DFT results

With B3LYP, we obtain for Ni3S4 [Fd-3m] a spin moment of Ni of 1.35 μB.
Calculations on Nd3Ni13B2 [P6/mmm] with vdW-DF3-opt2 (remark: 4f moments left out) yield a spin moment of Ni of 0.24 μB.
With r²SCAN+D4, we obtain for γ′-Ni₃Al a spin moment of Ni of 0.36 μB. Experimentally, Ni3Al (Pm-3m) has an ordered moment of 0.075 μB (cubic Cu3Au type (L1_2), for Ni, magnetisation).
With PBEsol with its own U and V, we obtain for NiO [Fm-3m] (on the r2SCAN+U structure) a spin moment of Ni of 1.67 μB. In experiments on NiO (Fm-3m), the ordered moment is 2 μB (rock salt, for Ni).